| formula | space group | functional | B0 [GPa] | measured |
|---|---|---|---|---|
| BaMgTe2O7 | Ama2 | r2SCAN | 85 | - |
| Ca3Si9B36C | R3m | r2SCAN | 168 | - |
| SnMgCs2Cl6 | Fm-3m | PET-MAD-S 1.6 (machine-learned potential) | 29 | - |
| V7Al | R-3m | r2SCAN | 126 | - |
| PtLa6Se5 | C2/m | r²SCAN+rVV10 | 71 | - |
| Zr4MgN6 | C2/m | r2SCAN | 196 | - |
| SnIrTiLi | F-43m | PBEsol | 157 | - |
| Ca7ZnZr12O32 | Cm | r2SCAN | 106 | - |
| Ni6MoHf | P-6m2 | PET-OMat-S (machine-learned potential) | 204 | - |
| β-GaS | P63/mmc | r²SCAN+D3 | 36 | bulk modulus 37 GPa |
| SnAu6Ag | P-6m2 | r2SCAN | 128 | - |
| AgLaP2Se6 | P-31c | r²SCAN+rVV10 | 23 | - |
| SrThP2S8 | P42/mbc | r²SCAN+rVV10 | 34 | - |
| AgGa5Al4 | C2/m | r2SCAN | 64 | - |
| ZrMn2Ge4O12 | P4/nbm | r²SCAN+U | 142 | - |
| 2H-tungsten sulfoselenide | P6_3mc | r²SCAN+rVV10 | 57 | - |
| Bi2NiSc6 | P-62m | r2SCAN | 72 | - |
| wolframite-type ReMnO4 | P2/c | r²SCAN+U | 129 | - |
| cadmium sulphide | P4_2/mnm | Stillinger-Weber (force field) | 64 | CdS (P63mc): bulk modulus 62 GPa |
| Co4PrB | P6/mmm | r2SCAN | 153 | - |